Simulation summary

DFT-r2SCAN gives a (021) slab of Nb₅B₆ [Cmmm] (terminated by a half-occupied layer of Nb over Nb, Nb and B) an out-of-plane displacement of outer niobium atoms (positive away from the slab centre) of -0.20 angstrom.
r2SCAN + spin-orbit coupling gives Ba3Ta2S8 [P2/m] a spin-orbit-induced spin splitting in the valence band of 0.00 meV, an α (VB spin splitting) of 0.00 eV Å, a SOC-induced conduction-band spin splitting of 0.00 meV and a coefficient α of the linear-in-k spin splitting in the conduction band of 0.00 eV Å.
DFT-r2SCAN gives RhRuTe₄ [P2₁/c] a minimum Ru–Te interatomic distance of 2.65 angstrom and a minimum Rh–Te interatomic distance of 2.68 angstrom.
DFT-r2SCAN predicts that RbRaF₆ [P3̄] has a ΔE relative to the Pm3̄ configuration of -93.39 meV atom⁻¹.
DFT-r2SCAN gives HfNb4In [Cmmm] an average Bader volume of Hf of 17.7 Å^3, an average Bader volume of Nb of 19.1 Å^3 and an average Bader volume of In of 22.8 Å^3.
DFT-PBEsol predicts that the Fe_{Mn} defect in LiCu₃MnSe₄ [P4̄3m] (1 in 4) has a substitution energy E_sub of 0.3 eV.
r2SCAN with HSE06 band edges gives TiCu₂Al in contact with Si(111) (remark: this method failed its lab check) an electron barrier height of 0.19 eV and a hole barrier height of 0.93 eV.
DFT-r2SCAN gives Na₂Ba(SeO₃)₂ [P1̄] a me* of 1.50 m_e.
DFT-r2SCAN predicts that CaLa₂Rh [R3̄m] has a La quadrupolar coupling constant CQ (absolute value) of 1.94 MHz, a highest ν_NQR(La) of 0.416 MHz, an EFG tensor eigenvalue Vzz for Rh of -1.49 ×10²¹ V/m² and a (Vxx − Vyy)/Vzz at the Rh site of 0.00.
DFT-HSE06 gives Co₂HfSi₂ [I4/mmm] (+0.75% biaxial strain in the (100) plane) a lowest optical-branch frequency at the BZ center (negative for an imaginary mode) of 138.3 cm-1.
r2SCAN+rVV10 gives CaYCuTe₂Se [Cmcm] an EFG tensor eigenvalue Vzz for Se of 9.49 ×10²¹ V/m² and a (Vxx − Vyy)/Vzz at the Se site of 0.87.
r2SCAN+rVV10 gives beta-uranium(V,VI) oxide a cell volume per atom of 15 A^3/atom. Measurements on U3O8 (Cmcm) find a volume of 15.27 Å³/atom (diffraction).
DFT-r2SCAN gives B1 gallium(III) nitride a bulk/shear modulus ratio of 1.50, a longitudinal sound velocity of 7.89 km/s, a speed of sound (transverse waves) of 4.68 km/s, an average speed of sound of 5.19 km/s, a Debye temperature of 732 K and an amorphous limit of the lattice thermal conductivity of 2.2 W/mK. When GaN (P63mc) is measured, the longitudinal speed of sound is 7.799 km/s (single crystal, average of measured single-crystal elastic constants), the transverse speed of sound is 4.444 km/s (single crystal, average of measured single-crystal elastic constants), the mean speed of sound is 4.939 km/s (single crystal, average of measured single-crystal elastic constants) and the Debye temperature is 653 K (single crystal, from elastic constants, average of measured single-crystal elastic constants).
DFT-r2SCAN predicts that Ag₂Mn₂AlS₆ [C2/m] has a calculated E_gap of 0.0 eV.
DFT-r2SCAN predicts that BaCuSeF [P4/nmm] has a cell volume per atom of 20 A^3/atom.
r2SCAN, from the optical spectrum predicts that niobium gallium carbide MAX phase [P6₃/mmc] has an intraband plasma frequency of 4.57 eV.
DFT-r2SCAN predicts that YMgCo₂Ni₂ [Imm2] has a ρλ product along the least favorable axis of 23.7 ×10⁻¹⁶ Ω m² and a transport spin polarisation of 61 %.
r2SCAN+rVV10 gives CoAl(110) on ThOTe(001) (remark: this method failed a lab check: work of separation) a work of separation of 1.18 J/m².
r2SCAN+rVV10 gives Rb₂Sb₂Te₃S [P1] an average net Bader charge per Rb atom of 0.80 e, an average net Bader charge per Sb atom of 0.69 e, an average net Bader charge per Te atom of -0.66 e and an average net Bader charge per S atom of -1.00 e.
DFT-HSE06 predicts that Ti₃MoSi₂ [Cmmm] has a lowest optical-branch frequency at the BZ center (negative for an imaginary mode) of 181.0 cm-1.
DFT-r2SCAN predicts that ScHf4Ti [C2] has a formation energy of 0.0 eV per atom.
HSE12 gives Ga₅Al₃Se₅S₃ [P3m1] (at 6 GPa) a calculated E_gap of 1.4 eV.
HSE06 + spin-orbit coupling gives holes in RbPO3 [P21/c] (remark: The holes are so heavy that they may hop rather than move in bands, which the calculation assumes) a Seebeck coefficient S at T = 900 K and doping concentration 1e+18 cm⁻³ of 844 μV/K, a Seebeck coefficient S at T = 900 K and doping concentration 1e+19 cm⁻³ of 645 μV/K, a Seebeck coefficient S at T = 900 K and doping concentration 1e+20 cm⁻³ of 447 μV/K and a Seebeck coefficient S at T = 900 K and doping concentration 1e+21 cm⁻³ of 248 μV/K.
DFT-r2SCAN gives NaBa₃NbO₆ [R3̄c] an average net Bader charge per Na atom of 0.86 e, an average net Bader charge per Ba atom of 1.55 e, an average net Bader charge per Nb atom of 2.78 e and an average net Bader charge per O atom of -1.38 e.